First-principles data

YMnScGaO₆ in P31m; r2SCAN; calculated band gap 1.02 eV
Si₄SeS₃ in P1̄; HSE06; calculated band gap 0.39 eV
MoSb₂ in Cmc2₁; HSE06; calculated band gap 0.00 eV
rhombohedral LaGaO3 in R-3c, -3% uniaxial strain along [0001], other dimensions held; HSE06; calculated band gap 5.71 eV [measured: unstrained LaGaO3 (Pnma): band gap = 4.4 eV]
LaCuO₃ in Ama2; HSE06; calculated band gap 2.43 eV
Sn2As2Se5 in P-3m1; HSE06; calculated band gap 0.32 eV
In₂Ag₂SnSb in P4mm; HSE06; calculated band gap 0.00 eV
Hf2V2C3N in Pmmm, on the lattice of Hf2Ta2C3N; HSE06; calculated band gap 0.00 eV
KTlCdSe₃ in Cc; r2SCAN+rVV10; calculated band gap 1.13 eV
B₃N₂P in R32; LDA; calculated band gap 1.56 eV
BaMo₀.₂₅Sn₀.₇₅O₃ in Pm3̄m, statistically disordered mixed crystal; HSE06; calculated band gap 1.27 eV
KRh₂P₂ in I4/mmm, (100)-oriented surface, 3.9 Å film; r2SCAN; calculated band gap 0.00 eV
Ba₂AgSb in Amm2; HSE06; calculated band gap 0.00 eV
Ta₂MoZn in P4/mmm; HSEsol; calculated band gap 0.00 eV
Tl₂O in R3̄m; r2SCAN0; calculated band gap 1.94 eV
Sc3RuRh2Al3 in P-62m; r2SCAN; calculated band gap 0.00 eV
karrooite (MgTi₂O₅) in Cmcm; r2SCAN; calculated band gap 3.24 eV [measured: band gap = 3.6 eV (298 K)]
LaCoNi₄ in Cmmm; r2SCAN; calculated band gap 0.00 eV
CsRb2In9 in I-4m2; HSE06 (remark: doubtful); calculated band gap 0.35 eV
ScInS₂ in P6₃/mmc; WC; calculated band gap 0.42 eV
ZrSnSe₄ in P2/c; HSEsol; calculated band gap 0.89 eV
C₈H₁₀Mn₃N₈O₁₀ in P2₁/c; HSE06; calculated band gap 2.95 eV
CrMnRh₂ in P4/mmm; r2SCAN; calculated band gap 0.00 eV
BaPtSnGe₂ in I4mm; r2SCAN; calculated band gap 0.00 eV